r2SCAN gives LiOsCl6 (space group R-3, no. 148) (remark: doubtful) a directionally averaged hole effective mass (harmonic mean) of 2.010 m_0.
r2SCAN+U gives manganese metasilicate (MnSiO3) (space group P2_1/c, no. 14) a C11 of 204 GPa, a C12 of 88.8 GPa, a C13 of 76.1 GPa, a C22 of 127 GPa, a C23 of 43.1 GPa and a C33 of 119 GPa.
GW (G₀W₀@PBE) predicts that SrNbNO2 (space group P4mm, no. 99) ([100]–[001] shear strain: +1.5%) has a computed direct band gap of 3.261 eV. Experiment gives unstrained SrNbNO2 (perovskite, I4/mcm) a band gap of 1.8 eV (powder, UV-vis diffuse reflectance spectroscopy).
r2SCAN gives La on Zr's site next to La on Zr's site in monoclinic ZrO2 (space group P21/c) (remark: the host may rearrange around La_Zr–La_Zr(0)) an Eb ((La_Zr–La_Zr)× from La_Zr× + La_Zr×, positive means attraction) of 0.59 eV.
HSE06 gives Sc2GaTe (space group Cmcm, no. 63) a ρ of 5.31 g/cc and an energy above the lowest-energy combination of other phases of 1 meV/atom.
r2SCAN+rVV10 predicts that CdPb2O2Cl2 (space group C2/m, no. 12) has a ρ of 6.954 g/cc, an average nearest-neighbor distance of 2.367 Å, a lattice constant a of 12.34 Å, a lattice constant b of 3.814 Å, a c lattice constant of 7.677 Å and an angle between the a and c axes of the conventional cell of 123.6 deg. In the lab, it shows a = 12.392, b = 3.804, c = 7.658 Å (on the paper's own axes).
r2SCAN gives ZrCrGe (space group Pnma, no. 62) (remark: metallic, and in good metals electrons carry most of the heat) a bulk-to-shear modulus ratio of 1.57, a longitudinal speed of sound of 5.69 km/s, a S-wave velocity VS of 3.34 km/s, a mean sound velocity vm of 3.70 km/s, a T_Debye of 427 K and a κ_min of 1.0 W m-1 K-1.
r2SCAN+U predicts that MgAlCrO4 (space group Imma) has a 3p orbital population per Al atom (occupied states) of 0.6, an occupied Al 3p band centre relative to the VBM of -4.66 eV, a 3d orbital population per Cr atom (occupied states) of 4.1, an occupied Cr 3d band centre relative to the VBM of -1.97 eV, a 2p orbital population per O atom (occupied states) of 5.2 and an occupied O 2p band centre relative to the VBM of -3.42 eV.